DFT results

trigonal TiSiC2 [P3m1, no. 156] (-1.5% biaxial strain in the (0001) plane) was studied in PBEsol (remark: doubtful), where its static dielectric constant ε0 equals 19.9.

Within r2SCAN+rVV10, hexagonal NaHgBS3 [P-6c2, no. 188] is found to have a static dielectric constant ε0 of 8.0.

triclinic KSnF3 [P-1, no. 2] was studied in r2SCAN, where its static dielectric constant ε0 equals 12.7.

orthorhombic TlCl [Cmcm, no. 63] (+0.5% biaxial strain in the (100) plane) was studied in PBEsol, where its static dielectric constant ε0 equals 23.0. When unstrained TlCl (CsCl type, Pm-3m) is measured, the static permittivity is 31.9 (infrared reflectivity oscillator fit).

Sc2InGaO6 [R3] was studied in PBEsol, where its static dielectric constant ε0 equals 17.4.

Within r2SCAN+rVV10, orthorhombic LuSBr [Pmmn, no. 59] is found to have a static dielectric constant ε0 of 9.6.

Within PBEsol, orthorhombic BiSbO4 [Cmmm, no. 65] (-0.8% biaxial strain in the (001) plane) is found to have a static dielectric constant ε0 of 21.4. As measured, unstrained BiSbO4 (C2/c) has a static permittivity of 20.1 (powder, dielectric measurement at 1 MHz).

tetragonal K4OBr2 [I4/mmm, no. 139] was studied in r2SCAN+rVV10, where its static dielectric constant ε0 equals 7.8.

Within PBE, periclase (MgO) (+1% biaxial strain in the (001) plane) is found to have a static dielectric constant ε0 of 11.8. Experiment gives unstrained MgO (cubic, Fm-3m) a static permittivity of 9.65 (298 K).

beta-Ge3N4 [P63/m] was studied in PBEsol, where its static dielectric constant ε0 equals 10.1. As measured, Ge3N4 (phase not stated) has a static permittivity of 6.5 (film).

MgF2 [I4/m] was studied in r2SCAN, where its static dielectric constant ε0 equals 3.8. In experiments on MgF2 (P42/mnm), the static permittivity is 5 (bulk value).

fluorite ZrO2 was studied in r2SCAN, where its static dielectric constant ε0 equals 39.4. Measurements on it find a static permittivity of 27.2 (cubic).